First-principles data

1. Sr3Ca3Pt3AgAu2 in C2: r2SCAN enthalpy of formation -0.79 eV atom⁻¹
2. AgAlO2 in P63/mmc, N on O's site: HSE06 ε(0/-) − Ev 0.93 eV, Ec − ε(0/-) 1.92 eV
3. RbAmO3 in Pm-3m: r2SCAN total magnetic moment per atom 0.00 Bohr magnetons per atom
4. molybdenum mononitride in P6_3/mmc, O incorporated on the N sublattice, doped with 25% oxygen: LDA density of states N(E) averaged over approximately EF ± 0.4 eV 0.597 states/eV per atom
5. Ti3RuPd4 in P4/mmm, (110) surface, 9.0 Å film: PET-OMAD-S (machine-learned potential) E_surf 1.77 J m⁻²
6. zircon-type europium orthovanadate: PBE+U total magnetic moment per atom 1.00 Bohr magnetons per atom
7. K2HoErTe4 in P2/m: r2SCAN+rVV10 enthalpy of formation -1.64 eV atom⁻¹
8. GaRhS3 in Pnma: r2SCAN energy offset between the first and second valence bands 0.00 eV
9. chalcopyrite lithium gallium selenide: r2SCAN ρ_calc 4.173 g cm⁻³, ⟨dNN⟩ 2.447 Å, cell parameter a 5.872 Å, lattice constant c 10.83 Å, mean Se–neighbor distance (4 nearest neighbors) 2.480 Å [experimental value: a = 5.861, c = 10.728 Å (powder X-ray diffraction); LiGaSe2 (Pna21): density = 4.24 g/cm³ (single crystal, calculated from X-ray cell)]
10. MgRuO4 in P2/c, (110) surface, ending in 4 O over Mg2Ru2, from the bulk band edges: r2SCAN conduction band minimum below the vacuum level 5.87 eV
11. NbIr2 in C2/m: PBEsol θD from elastic constants 359.5 K
12. C14H12BrNO in P-1: r2SCAN+rVV10 effective hole mass parallel to a 7.3 mₑ
13. ScNi2Zn in I4/mmm: r2SCAN dNN(Ni–Zn) 2.59 Å, dNN(Sc–Ni) 2.59 Å
14. HfCuAg in P4/nmm: r2SCAN DOS at EF 0.33 per eV per atom
15. Y2Pd4GeSi3 in P-4m2: r2SCAN reflectance at 450 nm 43 %, reflectance at 550 nm 50 %, reflectance at 633 nm 60 %, reflectance at 650 nm 60 %
16. stannite copper zinc silicon sulfide: HSE06 total magnetic moment per atom 0.00 Bohr magnetons per atom